Simulation summary

r²SCAN+rVV10 gives Ba5Bi2OTe (P4/mmm) a distance to the convex hull of 32 meV atom⁻¹, an E_coh of 4.18 eV/atom, a crystal density of 5.93 g/cm^3 and a formation energy with SOC of -1.770 eV/atom.

HSEsol gives C2 Si1 Ti3 (P63/mmc) an average volume per atom of 11.6 Å³ per atom. In the lab, C2 Si1 Ti3 (P63/mmc) shows a volume of 12.06 Å³/atom (diffraction).